r2SCAN run on intermetallic AcMg2Pt (Cmcm) finished: hyperbolic bandwidth = 0.00 eV, mean imaginary dielectric constant ε₂ due to interband transitions at wavelengths of 800 to 2500 nm = 37
r2SCAN run on Hf2TiFe2Pd2As4 (Pm) finished: density of states at the Fermi level = 0.17 per eV per atom
PBEsol run on CdZn4O2Te3 (R3m) (remark: without LO-TO splitting) finished: ω_max(Γ) = 510 cm-1
HSE06 run on Ag2GaBSe4 (I-4) finished: calculated direct gap E_g^dir = 1.93 eV
r2SCAN run on LiTa4O8 (lithium tantalum oxide) (Cm) finished: Ta 5d PDOS at E_F (states/eV/Ta atom) = 0.31, O 2p PDOS at E_F (states/eV/O atom) = 0.032
r2SCAN+U run on La4Cu3MoO12 (P21/m) finished: convex hull distance ΔE_hull = 16 meV atom⁻¹, crystallographic density D_x = 5.75 g cm⁻³
r2SCAN run on cubic CoSe2 (Pa-3) finished: bulk/shear modulus ratio = 1.66, longitudinal sound velocity = 4.86 km s⁻¹, shear sound velocity = 2.81 km s⁻¹, Debye velocity = 3.12 km s⁻¹, Debye temperature θ_D = 361 K, κ_ph,min = 0.88 W/mK [experiment: Debye temperature 345 K (calorimetric, low-temperature specific heat)]
r2SCAN+rVV10 run on MnIrTe4 (P2/m) finished: crystallographic density D_x = 8.26 g cm⁻³
r2SCAN run on PdRh5Te8 (palladium rhodium telluride) (F-43m) finished: bare conduction-electron plasma energy E_p = 2.34 eV, lowest plasmon energy ħω_pl = 17.77 eV, solar absorptivity of the opaque material = 48 %, T_lum (film thickness 10 nm) = 26 %, mean imaginary dielectric constant ε₂ due to interband transitions at wavelengths of 800 to 2500 nm = 26
r2SCAN+SOC run on BaMg2Se3 (barium magnesium selenide) (Immm), CB electrons finished: peak relaxation-time-normalized power factor at 300 K = 2.8 ×10¹⁰ W/(m K² s), peak relaxation-time-normalized power factor at 600 K = 7.6 ×10¹⁰ W/(m K² s), peak relaxation-time-normalized power factor at 900 K = 14 ×10¹⁰ W/(m K² s)
r2SCAN run on Na2LiIrO4 (sodium lithium iridium oxide) (P2/m), 600 K finished: intragranular κ_lat along the a axis (grain size 100 nm) = 1.8 W/mK, lattice thermal conductivity κ_L of an individual 100 nm crystallite along the b axis = 5.5 W/mK, κ_L ∥ c (within one 100 nm grain) = 1.9 W/mK
r2SCAN run on intermetallic Ti2FeCo3 (R-3m) (remark: metallic, and in good metals electrons carry most of the heat) finished: bulk/shear modulus ratio = 2.29, longitudinal sound velocity = 6.02 km s⁻¹, shear sound velocity = 3.16 km s⁻¹, Debye velocity = 3.54 km s⁻¹, Debye temperature θ_D = 451 K, κ_ph,min = 1.3 W/mK
PBE run on Ca2Fe2O5 (Pnma) (remark: in its own antiferromagnetic order) finished: magnetic moment per atom = 0.0 μ_B/atom
r2SCAN+SOC run on chalcopyrite GaSb0.5As0.5, positive charge carriers (holes) (remark: The undoped crystal's own electrons and holes change the coefficient by 10 μV/K or more up to 10¹⁸ per cm³ at 900 K, and the second set's often at heavier doping and lower temperature too. Those values hang on the gap, and on giving electrons and holes the same relaxation time. r2SCAN usually makes a gap too narrow. HSE06 gives these bands a gap of 0.97 eV) finished: Seebeck coefficient (1e+18 cm⁻³ doping, 300 K) = 403 uV/K, Seebeck coefficient (1e+19 cm⁻³ doping, 300 K) = 219 uV/K, Seebeck coefficient (1e+20 cm⁻³ doping, 300 K) = 81 uV/K, Seebeck coefficient (1e+21 cm⁻³ doping, 300 K) = 31 uV/K
SCAN run on intermetallic PrPt (Pnma) finished: V/N = 24 Å³/atom
r2SCAN run on MgZrN2 (magnesium zirconium nitride) (R-3m) finished: electron DOS effective mass = 1.0 mₑ, 300 K effective density of conduction-band states N_C = 2.5e+19 cm^-3, E_CB2 − E_CB1 = 4.20 eV, valence-band hole effective mass = 0.97 mₑ, m*_DOS,h = 2.9 mₑ, VB effective density of states at 300 K = 1.3e+20 cm^-3